Simulation summary

According to r²SCAN0, Ca2MgO3 (calcium magnesium oxide) (P-3m1, no. 164) has a computed min. direct gap of 7.36 eV, a mass per unit volume of 3.49 g/cm³ and an E_compound − E_competing phases of 89 meV/atom. At the hybrid DFT (HSE06) level, C10H12S4 (P-1, no. 2) shows a computed min. direct gap of 2.56 eV and a computed energy gap including spin-orbit interaction of 2.42 eV. Experimentally, Cu3NbSe4 (P-43m) has a smallest direct gap of 2.45 eV (powder, optical absorption). According to B3LYP, sulvanite Cu3NbSe4 (P-43m, no. 215) (geometry optimized with r2SCAN) has a computed min. direct gap of 3.13 eV. According to hybrid DFT (HSE06), AcBr3 (R-3c) has a computed min. direct gap of 5.79 eV. At the hybrid DFT (HSE06) level, C24H38Si2 (P-1, no. 2) shows a computed min. direct gap of 3.65 eV and a computed energy gap including spin-orbit interaction of 3.65 eV. In experiments on K2C3O3N3H (Cmcm), the optical gap is 4.94 eV (UV absorption cut-off edge). According to hybrid DFT (HSE06), K2C3O3N3H (Cmcm, no. 63) has a computed min. direct gap of 5.91 eV. At the hybrid DFT (HSE06) level, Eu(NO3)3 (P21/c) shows a computed min. direct gap of 2.84 eV. According to hybrid DFT (HSE06), TlSr2AlO5 (thallium strontium aluminum oxide) (Ima2, no. 46) has a computed min. direct gap of 0.95 eV, a computed energy gap including spin-orbit interaction of 0.92 eV, a mass per unit volume of 6.08 g/cm³ and an E_compound − E_competing phases of 67 meV/atom. According to hybrid DFT (HSE06), Au3B7O13Cl (F-43c, no. 219) has a computed min. direct gap of 2.18 eV. Experiment gives V2O3 (monoclinic, C2/c) an optical gap of 0.66 eV (low-temperature insulating phase). According to hybrid DFT (HSE06), V2O3 (P-1) has a computed min. direct gap of 2.66 eV. According to hybrid DFT (HSE06), SrAgSBr (R-3m, no. 166) has a computed min. direct gap of 2.75 eV and a computed energy gap including spin-orbit interaction of 2.73 eV. According to hybrid DFT (HSE06), Tl3WI2Cl6 (P-1, no. 2) has a computed min. direct gap of 0.44 eV.